DFT results

Crystal & Space group & Case & Functional & Remark & Result & experiment \\
\hline
tungsten aluminum oxide WAlO$_4$ & C2/m & Co substituting for Al (Co$_{Al}$), x_Co = 12.5% & r²SCAN+rVV10 & doubtful: the cells may differ in a second way, such as a distortion that only some of them made, so their differences needn't come from the stated change & calculated widest gap near the Fermi level 1.097 eV; calculated gap between filled and empty levels 1.097 eV & - \\
calcium tantalum oxide CaTa$_4$O$_{11}$ & P6$_3$22 & - & revPBE0 & - & calculated widest gap near the Fermi level 5.933 eV; calculated gap between filled and empty levels 5.933 eV & band gap = 4.5 eV (optical transmission) \\
AgRb$_2$AsS$_4$ & P$\bar{1}$ & P substituting for S (P$_{S}$) (site 3 of 4), 1 out of 16 & r²SCAN+D3(BJ)-ATM & doubtful & calculated widest gap near the Fermi level 0.853 eV & - \\
zinc-blende BeSe & F-43m & I substituting for Se, 6.25% I & DD-RSH-CAM & - & calculated widest gap near the Fermi level 3.088 eV; calculated gap between filled and empty levels 0.000 eV & undoped BeSe (F-43m): band gap = 4.2 eV \\
InGaTe2 & - & neutral In-on-Ga antisite in a sheet, 36-atom cell & HSE03 & - & calculated widest gap near the Fermi level 1.941 eV; calculated gap between filled and empty levels 1.941 eV & - \\
magnesium nickel iridium oxide MgNi$_2$IrO$_6$ & R3 & - & HSE06 & doubtful & calculated widest gap near the Fermi level 0.532 eV; calculated gap between filled and empty levels 0.532 eV; largest spin moment on one atom 1.585 μB & - \\